Calculated properties

| compound | symmetry | case | theory | remark | result | observed |
|---|---|---|---|---|---|---|
| La5Ga2Sn | I4/mcm, no. 140 | - | DFT (r2SCAN) | - | Fermi-level DOS including spin-orbit effects 0.63 per eV per atom | - |
| LaHfPO6 | P312, no. 149 | - | MACE-MPA-0 (machine-learned potential) | - | E_form -3.02 eV/atom | - |
| Mn2CoPo3 | P63/mcm, no. 193 | - | DFT (r2SCAN) | - | K_0 53 GPa | - |
| Rb5DyO4 | Pbca | - | hybrid DFT (HSE06) | 4f levels left out | computed band-gap energy 3.14 eV | - |
| delta-holmium(III) sulfide | - | - | hybrid DFT (HSE06) | - | electronic contribution to the dielectric constant 5.77; RI 2.40; birefringence δ 0.015; below-gap reflectance 0.170; optical polarizability 17.1 Å³ per formula unit | - |
| BaGa2Te4 | Cccm, no. 66 | - | r2SCAN+rVV10 | - | elastic stiffness C44 11.6 GPa; elastic stiffness C55 12.9 GPa; elastic stiffness C66 19.2 GPa | - |
| Ta2WNb2C5 | P3m1 | - | PET-OMat-S (machine-learned potential) | - | volume 11.4 Å3/atom | - |
| chalcopyrite silver gallium selenide | - | T = 300 K | r2SCAN+rVV10 | - | lattice thermal conductivity 0.67 W/(m K); isotopically pure lattice thermal conductivity 0.68 W/(m K); lattice thermal conductivity κ_L for 100 nm grains 0.61 W/(m K); lattice heat diffusivity 0.42 mm²/s; heat capacity at constant volume (C_v) 1.61 MJ/(m³ K); heat-capacity-weighted anharmonic linewidth (% of frequency) 5.7 | thermal conductivity = 1.1 W/(m K) (295 K, earlier value) |
| MgZr5 | P4/mmm, no. 123 | - | DFT (r2SCAN) | - | elastic stiffness C11 132 GPa; elastic stiffness C12 34.0 GPa; elastic stiffness C13 60.7 GPa; elastic stiffness C33 94.6 GPa; elastic stiffness C44 51.3 GPa; elastic stiffness C66 24.7 GPa | - |
| Ta2NbPt | P4/mmm, no. 123 | - | DFT-PBEsol | - | softest optical mode frequency at q = 0 (negative if unstable) 68.29 cm⁻¹ | - |
| Rb2Ba6Sb5HO | I4/mcm | - | r2SCAN+rVV10 | - | 1D u_rms(Rb) at 298 K 0.158 Å; 1D u_rms(Ba) at 298 K 0.123 Å; 1D u_rms(Sb) at 298 K 0.122 Å; 1D u_rms(O) at 298 K 0.122 Å; 1D u_rms(H) at 298 K 0.231 Å | - |
| PdPt6Al | P4/mmm | - | DFT (r2SCAN) | - | d_NN(Pt–Al) 2.72 Å; nearest-neighbour spacing d(Pt–Pt) 2.72 Å; d_NN(Pd–Pt) 2.77 Å | - |
| pyrochlore Bi2Ru2O7 (100)/cubic MgTe2 (100) | - | - | r2SCAN+rVV10 | - | shortest nearest-neighbor distance across the interface 2.73 Å | - |
| WP4 | C2/m, no. 12 | - | PET-OMat-S (machine-learned potential) | - | K_0 135 GPa | - |
| Cs2NaP | P63/mmc, no. 194 | cell parameters taken from Rb2NaP | B1WC | - | computed min. direct gap 1.632 eV | - |
| (001)-oriented BaNi2S4 surface | P21/m, no. 11 | S-terminated, with 2 S beneath and, on the other side, BaS-terminated, with BaS beneath | DFT (r2SCAN) | - | mean surface energy γ 0.54 J/m²; unoccupied surface-state depth (E_c − E_ss) 0.33 eV; mean direction-averaged surface stress (tensile positive) 1.3 N/m | - |
| K2UGeO6 | P42/m | - | DFT (r2SCAN) | - | elastic stiffness C16 7.7 GPa | - |
| rock salt titanium carbide | - | - | PET-OMat-S (machine-learned potential) | without LO-TO splitting | highest-frequency Γ mode without LO–TO splitting 466 cm⁻¹ | - |
| Sr2SeO5 | I4mm, no. 107 | - | DFT (r2SCAN) | - | m_n* parallel to the (001) plane 0.57 mₑ; m_e* along c 0.82 mₑ | - |
| (111)-oriented cubic Laves phase ZrCo2 surface | - | terminated by a half-occupied layer of Zr, with Co beneath and, on the other side, terminated by a half-occupied layer of Zr, with 3 Co beneath | DFT (r2SCAN) | - | mean surface energy γ 2.43 J/m²; mean direction-averaged surface stress (tensile positive) 3.0 N/m | - |
| C15H17FeI2N2O3 | P-1, no. 2 | - | r2SCAN+rVV10 | - | Fe-projected spin moment magnitude from a calculation with spin-orbit coupling 3.77 Bohr magnetons | - |
| Ta3WMo | C2/m, no. 12 | - | DFT (r2SCAN) | - | shear modulus 79 GPa; modulus of elasticity in tension 212 GPa | - |
| Ba2GdMoO6 | C2/m, no. 12 | - | r2SCAN+U and HSE06 | - | electronic contribution to the dielectric constant 4.63; ε_ion 33.8; RI 2.15; birefringence δ 0.021; below-gap reflectance 0.133; optical polarizability 19.8 Å³ per formula unit | - |
| Au5Sn2Sb2 | C2/m, no. 12 | - | r2SCAN+rVV10 | - | 5d orbital population per Au atom (occupied states) 9.6; centroid of the occupied Au 5d PDOS (E_F = 0) -5.02 eV; 5s orbital population per Sn atom (occupied states) 1.7; centroid of the occupied Sn 5s PDOS (E_F = 0) -7.14 eV; 5p orbital population per Sn atom (occupied states) 2.6; centroid of the occupied Sn 5p PDOS (E_F = 0) -3.80 eV | - |
| Y2CuAu3Ga4 | P-4m2, no. 115 | - | DFT (r2SCAN) | - | Fermi-level DOS including spin-orbit effects 0.41 per eV per atom | - |
| Rb2HgZn2Se4 | C2/m | - | r2SCAN + SOC | - | electronic band gap at the r2SCAN+SOC level 1.17 eV | - |
| Rb2AsGeH | P21/m, no. 11 | - | TPSS | - | electron effective mass m* 0.19 mₑ | - |
| HfRu5Al4 | P4/mmm, no. 123 | - | DFT (r2SCAN) | - | average Bader volume per Hf atom 11.9 Å³; average Bader volume per Ru atom 21.4 Å³; average Bader volume per Al atom 5.4 Å³ | - |
| Pb2TiO4 | I4/mmm, no. 139 | - | DFT (r2SCAN) | - | volume 14.1 Å3/atom | - |
| oxygen interstitial at the interface between CoSi2(001) and Si(001), with half an atomic layer of cobalt | - | at a coverage of 0.84 × 10¹⁴ atoms cm⁻² | DFT (r2SCAN) | the contact is strongly strained; an idealized interface; this method failed its lab check | dopant segregation energy (interface minus Si bulk) -0.37 eV; energy of segregation to the interface from within CoSi2 -1.64 eV | - |
| TlPb8O4Br9 | P4/n, no. 85 | - | r2SCAN + SOC | - | spin-splitting energy ΔE (VB) 0.00 meV; spin-splitting coefficient α_VB 0.00 eV Å; energy separation of the spin-split conduction bands 0.00 meV; conduction-band spin-splitting constant α 0.00 eV Å | - |
| HfRu2Sb | P4/mmm, no. 123 | - | PET-MAD-S 1.6 (machine-learned potential) | - | polycrystalline shear modulus in the Voigt-Reuss-Hill approximation 75.54 GPa; Young's modulus E in the Hill approximation 197.4 GPa; c11 243.1 GPa; c12 123.7 GPa; c13 134.3 GPa; c33 264.2 GPa | - |